formula & symmetry & method & remark & result & observed \\
\hline
C16H10Fe2N2O5S & P-1 & r2SCAN+rVV10 & - & calculated direct band gap 2.38 eV & - \\
CoLi2Si2O6 & No. 43 & DFT-HSE06 & - & calculated direct band gap 5.13 eV & - \\
Bi2TeS2 & No. 160 & DFT-HSE06 & - & calculated direct band gap 1.15 eV; calculated energy gap including spin-orbit interaction 0.31 eV & - \\
Mo2AgTl3O8 & No. 164 & DFT-HSE06 & - & calculated direct band gap 4.43 eV; calculated energy gap including spin-orbit interaction 4.06 eV; calculated lowest direct bandgap including spin-orbit interaction 4.26 eV & - \\
Ca3Si4 & No. 176 & DFT-HSE06 & - & calculated direct band gap 0.81 eV & - \\
Ca7SCl12 & No. 148 & r2SCAN+rVV10 & - & calculated direct band gap 5.20 eV & - \\
SnIn4Se8 & No. 160 & DFT-HSE06 & - & calculated direct band gap 0.58 eV; calculated energy gap including spin-orbit interaction 0.40 eV & - \\
ThSrNa2F8 & No. 119 & DFT-HSE06 & - & calculated direct band gap 9.00 eV; calculated energy gap including spin-orbit interaction 8.98 eV; calculated lowest direct bandgap including spin-orbit interaction 8.98 eV & - \\
MnCu3O6 & No. 65 & DFT-HSE06 & - & calculated direct band gap 1.09 eV & - \\
ThRb2Cl8 & No. 12 & DFT-HSE06 & - & calculated direct band gap 4.35 eV; calculated energy gap including spin-orbit interaction 4.35 eV; calculated lowest direct bandgap including spin-orbit interaction 4.35 eV & - \\
TaKSi3O9 & No. 188 & DFT-HSE06 & - & calculated direct band gap 6.08 eV; calculated energy gap including spin-orbit interaction 5.97 eV; calculated lowest direct bandgap including spin-orbit interaction 5.97 eV & - \\
SbSi3N3 & No. 186 & DFT-HSE06 & - & calculated direct band gap 2.68 eV; calculated energy gap including spin-orbit interaction 2.38 eV; density ρ 3.94 g/cc; energy relative to competing phases 365 meV atom⁻¹ & - \\
LaAcB2O6 & No. 15 & DFT-HSE06 & - & calculated direct band gap 6.53 eV; calculated energy gap including spin-orbit interaction 6.23 eV; calculated lowest direct bandgap including spin-orbit interaction 6.53 eV & - \\
lanthanum arsenate & No. 88 & DFT-HSE06 & - & calculated direct band gap 6.32 eV; calculated energy gap including spin-orbit interaction 6.31 eV & - \\
CeCaAs2 & No. 166 & DFT-HSE06 & - & calculated direct band gap 1.51 eV; calculated energy gap including spin-orbit interaction 1.00 eV & - \\
C20H17ClN2O4 & No. 1 & DFT-HSE06 & - & calculated direct band gap 4.17 eV; calculated energy gap including spin-orbit interaction 4.12 eV & - \\
SrYIO6 & P-31c & DFT-HSE06 & - & calculated direct band gap 4.70 eV; calculated energy gap including spin-orbit interaction 4.60 eV; calculated lowest direct bandgap including spin-orbit interaction 4.70 eV & - \\
InGe3N5 & No. 9 & DFT-r2SCAN & - & calculated direct band gap 1.65 eV & - \\
MnNp2Cl8 & C2/m & r2SCAN+U+rVV10 & - & calculated direct band gap 1.80 eV; calculated energy gap including spin-orbit interaction 1.64 eV & - \\
C12H24Br8Fe3N24 & No. 147 & DFT-HSE06 & - & calculated direct band gap 2.35 eV & - \\
SnKAsS5 & No. 55 & DFT-HSE06 & - & calculated direct band gap 2.67 eV; calculated energy gap including spin-orbit interaction 2.61 eV; calculated lowest direct bandgap including spin-orbit interaction 2.67 eV & optical gap = 2.11 eV (at an unstated temperature, by diffuse reflectance, on a powder), band gap = 2.11 eV (powder, diffuse reflectance) \\
USc2Rb2Se6 & No. 12 & r2SCAN+rVV10 & - & calculated direct band gap 0.92 eV & - \\
TmSrSi4N7 & No. 186 & DFT-HSE06 & 4f levels left out & calculated direct band gap 4.45 eV & - \\
ZnGa2SiN4 & Pmn21 & DFT-HSE06 & - & calculated direct band gap 4.17 eV & - \\